{"compound": "rock-salt MgS", "space_group": "Fm-3m", "method": "optB88-vdW", "computed smallest direct gap [eV]": 3.730}
{"compound": "FrSbO3", "space_group": "Fd-3m", "method": "HSE06+D3", "magnetic moment [μB/atom]": 0.00}
{"compound": "GaP", "system": "(001)-plane biaxial strain: +1.2%", "experiment": "unstrained GaP (F-43m): hole mass = 0.5 m_e (298 K)", "method": "PBE+D3(BJ)", "hole mass (harmonic mean over directions) [m_e]": 0.196, "energy relative to the unstrained cell [meV/atom]": 2.536, "mean in-plane stress, positive in tension [GPa]": 1.549}
{"compound": "SrThO3", "space_group": "Pnma, #62", "method": "r²SCAN", "computed band gap [eV]": 4.64}
{"compound": "InTiAlP3", "space_group": "P3m1, #156", "method": "RPBE", "magnetic moment [μB/atom]": 0.16}
{"compound": "NbRu3Al2", "space_group": "P-3m1, #164", "method": "r²SCAN", "lowest optical phonon at the zone centre (negative if imaginary) [cm⁻¹]": 176.6}
{"compound": "rock salt AgCl", "experiment": "volume = 21.33 Å³/atom (diffraction)", "method": "HSE06", "volume [Å³/atom]": 22.0}
{"compound": "PrPt5", "space_group": "P6/mmm, #191", "experiment": "volume = 18.10 Å³/atom (diffraction)", "method": "PBE", "volume [Å³/atom]": 18.9}